G0W0 with spin-orbit coupling predicts that TlBO$_{3}$ (R$\bar{3}$c) has a calculated energy band gap of 2.51 eV.
r2SCAN gives VMn$_{7}$O$_{12}$ (F$\bar{4}$3m) a calculated energy band gap of 0.00 eV.
HSE06@PBE gives GaAgSeS (P$\bar{4}$) (2/2 superlattice) a calculated energy band gap of 1.66 eV. Experiment gives GaAgSeS (alloy, I-42d) a band gap of 2.33 eV (nanostructure, UV-vis absorption edge extrapolation).
HSE06 predicts that NaI2O4F3 (C2/m) has a calculated energy band gap of 4.98 eV.